First-principles data

With DFT (r2SCAN), we obtain for AsBaF6Na [No. 149] a formation energy per atom of -3.0 eV atom⁻¹.
With r2SCAN+rVV10, we obtain for rubidium strontium bismuth chloride (RbSrBiCl6) [No. 163] a formation energy per atom of -2.0 eV atom⁻¹.
In experiments on AgGaS2 (I-42d), the formation enthalpy is -302.8 kJ/mol (298 K, EMF). Calculations on tetragonal AgGaS2 with hybrid DFT (HSE06) (remark: doubtful: it includes the strain energy of another functional's geometry) yield a formation energy per atom of -0.6 eV atom⁻¹.
Calculations on Zr4SnPN2 [P-6m2] with SevenNet-0 (machine-learned potential) yield a formation energy per atom of -1.3 eV atom⁻¹.
Calculations on C20H16Cu2N4O21V8 [P-1] with r2SCAN+rVV10 yield a formation energy per atom of -1.0 eV atom⁻¹.
Experiment gives HfPt (Cmcm) a formation enthalpy of -226 kJ/mol (experimental value quoted from Gachon et al.). With DFT (PBEsol), we obtain for B33 HfPt [Cmcm] a formation energy per atom of -1.1 eV atom⁻¹.
With hybrid DFT (HSE06), we obtain for Ge3Pt7Si [No. 187] a formation energy per atom of -0.4 eV atom⁻¹.
Calculations on Ti2MnIr2NiAl2 [P-4m2] with hybrid DFT (HSE06) yield a formation energy per atom of -0.8 eV atom⁻¹.
Calculations on lead cadmium selenide (PbCd3Se4) [No. 121] with DFT (r2SCAN) yield a formation energy per atom of -0.7 eV atom⁻¹.
Calculations on the La-Pd-Cu-Al compound La2PdCuAl4 [No. 38] with PET-MAD-S 1.6 (machine-learned potential) yield a formation energy per atom of -0.6 eV atom⁻¹.
With r2SCAN+rVV10, we obtain for Sc2SnSe4 [Fd-3m] a formation energy per atom of -1.4 eV atom⁻¹.
Calculations on Rb2MgSnSe2S2 [P-421m] with r2SCAN+rVV10 yield a formation energy per atom of -1.2 eV atom⁻¹.